First-principles data

| formula | space group | case | functional | volume [Å³/atom] | measured |
|---|---|---|---|---|---|
| Ta4Au | Fmmm, #69 | -2% (010) biaxial strain | HSE06 | 17.5 | - |
| silicon(IV) bromide | I-42m, #121 | P = 1 GPa | vdW-DF2 | 32.5 | SiBr4 (P21/c) at ambient pressure: volume 33.91 Å³/atom (147 K, diffraction) |